How well do first-principles methods describe pyrite-type OsS2 (Pa-3)?

Entropy at 300 K
- calculated, PET-OMAD-S (machine-learned potential): 63.93 J/(K mol OsS2)
- calculated, GGA-PBEsol: 60.3 J/(K mol OsS2)
- expt.: 54.39 J/(mol K) (standard entropy, cubic, 298 K)
- expt.: 13 cal/(mol K) (standard entropy, 298 K)

Density
- calculated, GGA-PBE: 9.31 g/cm³
- calculated, HSE: 9.6 g/cm³
- calculated, r²SCAN: 9.42 g/cm³
- calculated, r2SCAN+rVV10: 9.49 g/cm³
- calculated, GGA-PBEsol: 9.577 g/cm³
- expt.: 9.47 g/cm³ (cubic)
- expt.: 9.59 g/cm³ (erlichmanite (pyrite type), calculated from X-ray cell)
- expt.: 9.52 g/cm³ (erlichmanite, pyrite type)

Formation energy
- calculated, optB86b-vdW: -0.462 eV/atom
- calculated, GGA-PBE: -0.37 eV/atom
- calculated, rev-vdW-DF2: -0.465 eV/atom
- calculated, BEEF-vdW: -0.301 eV/atom
- calculated, LDA: -0.588 eV/atom
- calculated, the RPA on formation and cohesion (on r2SCAN's orbitals): -0.45 eV/atom
- calculated, PBE0: -0.551 eV/atom
- calculated, LAK: -0.443 eV/atom
- calculated, RPA, on the r2SCAN structure: -0.45 eV/atom
- calculated, GGA-PBEsol: -0.507 eV/atom
- calculated, vdW-DF-cx: -0.488 eV/atom
- calculated, HSE: -0.538 eV/atom
- calculated, BLYP: -0.343 eV/atom
- calculated, r²SCAN: -0.496 eV/atom
- expt.: -145 kJ/mol, or -0.501 eV/atom (formation enthalpy, cubic, 298 K)
- expt.: -34.9 kcal/mol, or -0.504 eV/atom (formation enthalpy, 298 K)
- expt.: -35 kcal/mol, or -0.506 eV/atom (formation enthalpy, 298 K)

Cohesive energy
- calculated, RPA, on the r2SCAN structure: 5.17 eV/atom
- calculated, r2SCAN+rVV10: 5.44 eV/atom
- calculated, GGA-PBE: 5.21 eV/atom
- calculated, r²SCAN: 5.17 eV/atom
- calculated, the RPA on formation and cohesion (on r2SCAN's orbitals): 5.17 eV/atom
- expt.: 5.11 eV per atom (heats of formation)
- expt.: 5.19 eV per atom

Lattice constant a
- calculated, MS2: 5.617 Å
- calculated, BEEF-vdW: 5.684 Å
- calculated, rev-vdW-DF2: 5.652 Å
- calculated, HSE: 5.601 Å
- calculated, PBE+D3: 5.615 Å
- calculated, AM05: 5.591 Å
- calculated, BLYP: 5.778 Å
- calculated, PBE0: 5.606 Å
- calculated, GGA-PBE: 5.661 Å
- calculated, optB88-vdW: 5.69 Å
- calculated, LDA: 5.574 Å
- calculated, r²SCAN: 5.64 Å
- calculated, GGA-PBEsol: 5.608 Å
- calculated, vdW-DF2: 5.855 Å
- expt.: 5.62 Å (erlichmanite (pyrite type), synthetic)
- expt.: 5.61 Å (pyrite)

Heat capacity at 300 K
- calculated, PET-OMAD-S (machine-learned potential): 63.66 J/(K mol OsS2)
- calculated, GGA-PBEsol: 62.52 J/(K mol OsS2)
- expt.: 14.861 cal/(mol K) (heat capacity, 298 K)
- expt.: 62.18 J/(mol K) (heat capacity, cubic, 298 K)

Band gap
- calculated, r²SCAN: 0.15 eV
- calculated, WC: 0.00 eV
- calculated, rVV10: 0.00 eV
- calculated, GW (G₀W₀@HSE06): 0.72 eV
- calculated, PBE+D3: 0.00 eV
- calculated, RPBE: 0.00 eV
- calculated, SCAN: 0.18 eV
- calculated, PBEsol with its own U and V, on the r2SCAN structure: 0.90 eV
- calculated, CAM-B3LYP, on the r2SCAN structure: 3.43 eV
- calculated, PBE0: 1.78 eV
- calculated, AM05: 0.00 eV
- calculated, vdW-DF: 0.00 eV
- calculated, GGA-PBE: 0.00 eV
- calculated, HSE: 0.77 eV
- expt.: 2.0 eV (optical gap, 300 K, direct)

Volume
- calculated, PBE0: 14.68 Å³/atom
- calculated, vdW-DF: 16.01 Å³/atom
- calculated, rev-vdW-DF2: 15.05 Å³/atom
- calculated, MACE-MPA-0 (a learned potential that was trained on PBE), at its own relaxed structure and not DFT's: 15.09 Å³/atom
- calculated, optB88-vdW: 15.35 Å³/atom
- calculated, MS2: 14.76 Å³/atom
- calculated, LDA: 14.43 Å³/atom
- calculated, vdW-DF2: 16.72 Å³/atom
- calculated, r2SCAN+D4: 14.82 Å³/atom
- calculated, HSE: 14.67 Å³/atom
- calculated, GGA-PBE: 15.12 Å³/atom
- calculated, GGA-PBEsol: 14.7 Å³/atom
- calculated, r²SCAN: 14.94 Å³/atom
- calculated, revPBE: 15.29 Å³/atom
- expt.: 14.79 Å³/atom (diffraction)